Computed values

Experiment gives MgSiO3 (R-3) at ambient pressure a highest zone-centre phonon of 802 cm⁻¹ (powder, 293 K, Raman spectroscopy). Calculations on akimotoite (MgSiO3) (R-3) (at 9 GPa) with DFT-PBEsol (remark: without LO-TO splitting) yield a highest-frequency Γ mode without LO–TO splitting of 816 cm^-1.

Calculations on TiTa4 (I4/m) with DFT-r2SCAN yield a calculated density of 14.34 g cm⁻³, a cohesive energy per atom of 7.26 eV/atom and a density of states at the Fermi level of 1.45 per eV per atom.

Calculations on L21 Ni2HfAl with DFT-r2SCAN yield a calculated density of 9.72 g cm⁻³, a formation energy ΔEcp relative to the most competing phases of 17 meV/atom, a cohesive energy per atom of 5.45 eV/atom and a density of states at the Fermi level of 0.67 per eV per atom.

Calculations on a two-dimensional (2D) nanosheet of trigonal SiH (P-3m1) (4-layer slab) with DFT (LDA) yield an energy of cleavage of 0.15 J m-2.

Calculations on tetragonal CsMnF4 (P4/n) with DFT-r2SCAN yield a calculated density of 4.37 g cm⁻³, a formation energy ΔEcp relative to the most competing phases of -9 meV/atom and a cohesive energy per atom of 4.25 eV/atom.

With Stillinger-Weber (force field), we obtain for tetragonal Cd2SSe (P-4m2) ((001) biaxial strain, ε = +4.5%) a lowest zone-centre optic mode frequency (negative when imaginary) of 114.2 cm^-1.

With DFT-r2SCAN, we obtain for L12 ScAl3 (Pm-3m) (under 10 GPa) a volume of 15.6 Å^3/atom.

Calculations on orthorhombic RbCu2TaTe4 (Ama2) with r²SCAN+rVV10 yield a calculated lowest direct bandgap of 1.37 eV.